- Rb2LiLa(BO3)2 (P21/c, #14): HSE06 theoretical band gap 5.82 eV
- Hg2PaBr5 (I4/mmm, #139): HSE06 theoretical band gap 0.00 eV
- Ga2Al5Sb7 (R3m): r2SCAN theoretical band gap 0.93 eV
- Pd3Al (P63/mmc, #194): r2SCAN theoretical band gap 0.00 eV
- RbLiMoO4 (Cc, #9): HSE06 theoretical band gap 6.14 eV
- MgCdZn2Te4 (I-42m): DD-RSH-CAM with spin-orbit coupling theoretical band gap 2.38 eV
- TlMnAlO5 (Pbam): r2SCAN+U theoretical band gap 1.43 eV
- Li2DyZrF8 (I-4, #82): r2SCAN (remark: 4f levels left out) theoretical band gap 1.39 eV
- beta-Y2Si2O7: sX-LDA theoretical band gap 6.21 eV
- ZrTiO4 (Cmmm): HSE06 theoretical band gap 3.68 eV [experimental value: ZrTiO4 (alloy, Pbcn): band gap 3.65 eV (diffuse reflectance at room temperature)]
- C8H9NSe (P-1, #2), P = 0.5 GPa: HSE06+D3(BJ) theoretical band gap 2.98 eV
- C8H6N2S6 (P21/c, #14): HSE12s theoretical band gap 1.22 eV
- CaSbAsO6 (P-31m, #162), constrained to the SrSbAsO6 lattice: HSE06 theoretical band gap 4.49 eV
- (1 1 0) CoCuInBi surface (Pmc21, #26), 9.7 Å slab: r2SCAN theoretical band gap 0.00 eV
- La2CrNiO6 (R-3, #148): PBEsol theoretical band gap 0.00 eV
- Ba2SrRuS6 (R-3): SCAN+rVV10 (remark: not the ground state) theoretical band gap 0.00 eV
- Na3BiS4 (I-43m, #217): HSE06 theoretical band gap 2.01 eV
- C14H12F12I2N2 (P-1, #2), P = 6 GPa: optB88-vdW theoretical band gap 3.63 eV
- Cs2ZnGeSe4 (P4/nbm, #125): HSE06 theoretical band gap 2.34 eV
- PbCoPaO5 (C2/c, #15): HSE06 theoretical band gap 2.75 eV
- Hg7S6Se (R3m, #160), constrained to the Cd7S6Se lattice: BEEF-vdW theoretical band gap 0.00 eV
- (1 0 0) SrGaAlS4 surface (P4/nbm, #125), 11.0 Å slab: HSE06 theoretical band gap 3.95 eV
- YCr4C4 (I4/m, #87): r2SCAN theoretical band gap 0.00 eV
- (1 1 0) Ti3Ru2 surface (P4/mmm, #123), 4.3 Å slab: HSE06 theoretical band gap 0.00 eV
- CuPtCrO6 (P-31c, #163): HSE06 theoretical band gap 0.00 eV
- CrPO4 (Pnma, #62): HSE06 theoretical band gap 4.04 eV
- Mg2SnSiN4 (I-4, #82), uniaxially strained by -1% along [001]: HSE06@PBE theoretical band gap 3.39 eV
- TiSn2O6 (P42/mnm, #136): r2SCAN theoretical band gap 2.23 eV
- ZnWO4 (P2/c, #13), uniaxially strained by +1% along [010]: LDA theoretical band gap 2.63 eV
- Nb2RhAl3 (P63/mmc, #194): r2SCAN theoretical band gap 0.00 eV
- Ge(SO3)2 (P21/c, #14): HSE06 theoretical band gap 5.07 eV
- SnPbMg2Se2Te2 (P3m1, #156), superlattice, 2/2 stacking: HSE06 theoretical band gap 1.40 eV